DFT results

In the lab, MnO3Sr (4H hexagonal perovskite, P63/mmc) shows a band gap of 2.5 eV (film, UV-Vis transmission). According to GW (G₀W₀@r2SCAN), α-MnO3Sr in P63/mmc has a theoretical least direct gap of 3.69 eV, a theoretical band gap with spin-orbit coupling of 3.56 eV, a quasiparticle weight at valence top of 0.70 and a quasiparticle weight at conduction bottom of 0.71.
According to DFT-PBEsol, RhZnAl4 in I41/amd has an elastic constant C33 of 156.8 GPa, an elastic constant C44 of 50.75 GPa, a Poisson's ratio (Hill average) of 0.309, a longitudinal speed of sound in a polycrystal of 5.900 km/s, a transverse speed of sound in a polycrystal of 3.101 km/s and an elastic Debye temperature of 402.7 K.
At the DFT-HSE06 level, rhombohedral Mn2O8Sr3 in R-3m shows an electronic permittivity of 3.72, a refractive index of 1.93, a birefringence of 0.002, a reflectance below the gap of 0.101 and an electronic polarisability of 20.2 Å³ per formula unit.
At the a learned potential level, amorphous Ge5As51Se44 shows a density of 4.264 g/cm³, a number density of 33.528 atoms/nm³ and a mean coordination of 2.624.
At the DFT-r2SCAN level, Ni2GeSi in P21/m shows a shear modulus of 79.0 GPa, a Young's modulus of 204 GPa, a Poisson ratio of 0.29, a density of 7.18 g/cm³, a hydrostatic bulk modulus of 161 GPa and a universal anisotropy index of 1.6.
According to GW (G₀W₀@r2SCAN), monoclinic CaLaMgO6Ta in Pc has a quasiparticle weight at valence top of 0.77 and a quasiparticle weight at conduction bottom of 0.81.
According to r2SCAN+rVV10, the Au (001)–O-terminated PtCoO2 (0001) (delafossite structure) interface has a work of separation of 1.94 J/m², a work of adhesion (at most twice the metal's surface energy) of 1.94 J/m², a contact angle of 67 degrees and a spacing of 2.16 Å.
According to r2SCAN+rVV10, the (100) surface of PdGeSeS2 in C2/m (ending in S over S and Pd, from the bulk band edges) has a surface ionization energy of 6.03 eV.
At the DFT-r2SCAN level, tetragonal AlN4Sc4 in I4/m shows a density of 4.04 g/cm³, a cohesive energy of 6.05 eV/atom and a states at Fermi level of 0.219 per eV per atom.
According to DFT-r2SCAN, tetragonal O6Sb2Zn in P42/mnm (for T = 600 K) has a frequency below which heat is carried (50%) of 82 cm-1 and a frequency below which heat is carried (90%) of 208 cm-1.
At the DFT-r2SCAN level, triclinic O7P2Pb2 in P-1 shows an electrons per atom (filled shells, O 2p) of 5.0 and a band centre from the valence band top (filled shells, O 2p) of -2.97 eV.
According to HSE06+SOC, Pd5ZnSe in P4/mmm has a undoped Seebeck coefficient with scattering by density of states (300 K) of 18 μV/K, a undoped Seebeck coefficient with scattering by density of states (600 K) of 29 μV/K and a undoped Seebeck coefficient with scattering by density of states (900 K) of 34 μV/K.
According to DFT-HSE06, O 1s core electrons in rhombohedral GaLaO3 has a binding energy from the valence band top of 526.40 eV.
According to DFT-r2SCAN, tetragonal BCa2N3Sr in P4/mmm has a hole mass (in the ab plane) of 0.53 m_e.
At the DFT-r2SCAN level, Ba3Fe2WO9 in P-3m1 shows a mean spins with what they induce (Fe) of 4.72 μB.
At the HSEsol level, triclinic AgCd3GdHg7Se8Te4 in P1 shows a volume of 30.4 Å³ per atom.
At the DFT-HSE06 level, the (110) surface of K2NaMoF6 in Fm-3m (ending in 2 F over K2NaMoF2, from the bulk band edges) shows a surface ionization energy of 5.50 eV.
At the r2SCAN+rVV10 level, orthorhombic C6H7ClIN in Pca21 shows a nearest neighbours (H–N) of 1.04 Å, a nearest neighbours (C–H) of 1.08 Å, a nearest neighbours (C–C) of 1.39 Å, a nearest neighbours (H–Cl) of 2.00 Å and a nearest neighbours (C–I) of 2.10 Å.
According to GW (G₀W₀@r2SCAN), tetragonal Ga2S2Te in I41md has a theoretical band gap of 3.53 eV.
At the DFT-HSE06 level, triclinic C11H12Cl2N6O in P-1 shows a theoretical band gap of 3.96 eV.
According to MACE-MPA-0 (machine-learned potential), Ga4NP3 in P3m1 (+2% uniaxial strain along [1-100], other dimensions held) has an energy relative to the unstrained cell of 2.774 meV/atom and a uniaxial stress, positive in tension of 2.297 GPa.
According to r2SCAN+rVV10, monoclinic Br8NaPb2Y in P2/m has an electron mass (along [101]) of 0.27 m_e, an electron mass (at 3° from [10−1]) of 3.0 m_e and an electron mass (along b) of 5.9 m_e.
At the DFT-r2SCAN level, BaRh2Si2 in Fddd shows a nearest neighbours (Rh–Si) of 2.34 Å and a nearest neighbours (Ba–Si) of 3.45 Å.
At the rVV10 level, an atomically thin sheet of monoclinic Co2NbTe3 in P21/m (thickness of 2 layers) shows a cleavage energy of 0.50 J/m².
According to r2SCAN+U+rVV10, monoclinic NiH2P2O6·6H2O in P21/c has an energy above hull of 29 meV/atom and a density of 2.16 g/cm³.
At the DFT-r2SCAN level, tetragonal Au2Cu5Pd in I4/mmm shows a resistivity times mean free path along worst axis of 11.5 ×10⁻¹⁶ Ω m².
According to DFT-r2SCAN, monoclinic F8K2Pt in C2/m has an energy above hull of 37 meV/atom, a cohesive energy of 3.24 eV/atom, a density of 3.58 g/cm³ and a formation energy with spin-orbit coupling of -1.960 eV/atom.
According to r2SCAN+rVV10, rhombohedral AsCePSr in R3m has a field gradient Vzz (Sr) of -2.03 ×10²¹ V/m², a field gradient's asymmetry (Sr) of 0.00, a quadrupole coupling size (Sr) of 15.0 MHz, a highest NQR line (Sr) of 2.49 MHz, a field gradient Vzz (As) of 1.50 ×10²¹ V/m² and a field gradient's asymmetry (As) of 0.00.
At the DFT-r2SCAN level, a (001)-oriented tetragonal ThZn4 surface in I4/mmm (a half-occupied layer of Zn termination above Zn) shows a work function of 4.15 eV.
According to DFT-r2SCAN, orthorhombic CoFeIrV in Pmmm has a sizes of spin moments (with spin-orbit coupling, V) of 1.39 μB, a sizes of spin moments (with spin-orbit coupling, Fe) of 2.74 μB, a sizes of spin moments (with spin-orbit coupling, Co) of 1.51 μB, a sizes of spin moments (with spin-orbit coupling, Ir) of 0.27 μB and a net spin moment (with spin-orbit coupling) of 2.73 μB per formula unit.
At the DFT-HSE06 level, a chromium-on-indium substitution in rhombohedral In6O12W in R-3 (remark: further charges may be stable) shows a transition level above valence band (+3/+2) of 1.02 eV, a transition level below conduction band (+3/+2) of 2.73 eV, a transition level above valence band (+2/+1) of 1.40 eV, a transition level below conduction band (+2/+1) of 2.36 eV, a transition level above valence band (+1/0) of 1.70 eV and a transition level below conduction band (+1/0) of 2.06 eV.
According to r2SCAN+SOC, rhombohedral B2CrO6Y in R-3 has a magnetic anisotropy constant of -0.058 MJ/m³, a magnetic anisotropy energy of -0.037 meV per magnetic atom and a spin magnetisation of 0.34 T.